When the (100) facet of BaLaNO (Pca21) (3.7 Å slab) is calculated with HISS, the calculated smallest direct gap is 1.565 eV.
We ran PBEsol0 on Be4MgTe5 (I-4m2) (on the lattice of Be4CdTe5) and found that its calculated smallest direct gap is 3.430 eV and its median energy of the optical transitions is 6.572 eV.
When ZrTi2Pt3Si3 (P3m1) (-1% biaxial strain parallel to (0001)) is calculated with M08-SO, the calculated smallest direct gap is 4.319 eV.
When hexagonal gallium(III) sulfide (-2% biaxial strain parallel to (0001)) is calculated with HSE06, the calculated smallest direct gap is 2.959 eV. Experiment gives unstrained Ga2S3 (Cc) a band gap of 3.2 eV.
We ran HSE06 on Cs4Na2Li2TeSe3 (Fmm2) (at 6 GPa) and found that its calculated smallest direct gap is 3.065 eV.
When LiH2N (C2/c) is calculated with MVS, the calculated smallest direct gap is 3.454 eV.
We ran GW (G0W0@PBE) on rock-salt NaBr (Fm-3m) and found that its calculated smallest direct gap is 6.835 eV. As measured, it has a band gap of 7.5 eV (NaCl structure, approximate value).
When PdTeO3 (P21/m) is calculated with LDA, the calculated smallest direct gap is 0.752 eV.
When MgGeO3 (P4mm) is calculated with r²SCAN+D3(BJ), the calculated smallest direct gap is 3.330 eV. When MgGeO3 (Pbca) is measured, the optical gap is 5.68 eV (polycrystal, 295 K, diffuse reflectance).
When KGaGeS4 (I-4) (on the lattice of KGaSnS4) is calculated with PBEsol, the calculated smallest direct gap is 2.626 eV.
We ran rev-vdW-DF2 on alpha-PbO2-type SnO2 (Pbcn) and found that its calculated smallest direct gap is 0.767 eV. When SnO2 (Pbcn) is measured, the band gap is 3.74 eV (film, optical transmission).
We ran HSE12 on Al6Sn5 (R-3c) and found that its calculated smallest direct gap is 0.706 eV.
We ran PBE0+SOC on ZnHfO3 (Amm2) and found that its calculated smallest direct gap is 5.191 eV.
We ran HSE06 on rock-salt PbTe (Fm-3m) (+1.5% uniaxial strain along [110]) and found that its calculated smallest direct gap is 1.209 eV. When unstrained PbTe (rocksalt, Fm-3m) is measured, the smallest direct gap is 0.32 eV (300 K).
When an atomically thin sheet of SnZnSe2 (biaxial in-plane strain ε = +3.6%) is calculated with PBEsol, the calculated smallest direct gap is 1.324 eV.
When Li2SrI4 (C2/m) is calculated with evGW0@r²SCAN, the calculated smallest direct gap is 6.562 eV.
When AlInO2 (I4mm) (+2% uniaxial strain along [110], other dimensions held) is calculated with PBEsol, the calculated smallest direct gap is 2.152 eV.
When ZrSn2S4Se2 (Cm) is calculated with CAM-B3LYP, the calculated smallest direct gap is 4.548 eV.
When Sr2FeCuO4 (C2/m) (P = 4.5 GPa) is calculated with PBEsol (remark: doubtful: the gap is so narrow that the bands may be crossed or inverted), the calculated smallest direct gap is 0.211 eV.
When Sc2Te2Se (Cc) is calculated with r²SCAN, the calculated smallest direct gap is 0.855 eV.
We ran HSE06 on 4H-silicon carbide ([0001]–[1-100] shear strain: +1.5%) and found that its calculated smallest direct gap is 4.367 eV, its energy relative to the unstrained cell is 1.235 meV/atom and its shear stress is 2.564 GPa. In the lab, unstrained SiC (3C, F-43m) shows a smallest direct gap of 6.0 eV (298 K).
When CaSnTe2 (R-3m) is calculated with HLE17, the calculated smallest direct gap is 1.714 eV.
We ran HSE06 on SnSi3 (P3m1) (+1.5% biaxial strain in the (0001) plane) and found that its calculated smallest direct gap is 0.506 eV.
We ran LDA on antifluorite potassium hexachlorostannate (-2% biaxial strain parallel to (001)) and found that its calculated smallest direct gap is 1.752 eV.
When In2GaAlSb3As (P1) is calculated with PBEsol (remark: doubtful: the gap is so narrow that the bands may be crossed or inverted), the calculated smallest direct gap is 0.080 eV.
We ran HLE17 on LaTaN2O (Pmc21) and found that its calculated smallest direct gap is 1.705 eV. Experimentally, LaTaN2O (alloy, Imma) has a band gap of 2.0 eV (optical measurement).
We ran PBEsol on Al6AsP5 (Cm) (+2% uniaxial strain along [001]) and found that its calculated smallest direct gap is 1.633 eV.
We ran rev-vdW-DF2 on silver perrhenate (I41cd) and found that its calculated smallest direct gap is 2.575 eV.
When Au2Bi2O2SSe (P4mm) (in the Ag2Bi2O2SSe lattice) is calculated with HSE06+D3(BJ), the calculated smallest direct gap is 1.140 eV.
When YAl2CNO (R-3m) (in the ScAl2CNO lattice) is calculated with HSE06, the calculated smallest direct gap is 1.780 eV.
When Sb4SSe3Te2 (R3m) is calculated with DD-RSH-CAM+SOC, the calculated smallest direct gap is 0.352 eV.
When SnGe4Si7 (Cm) is calculated with LDA (remark: doubtful: the gap is so narrow that the bands may be crossed or inverted), the calculated smallest direct gap is 0.134 eV.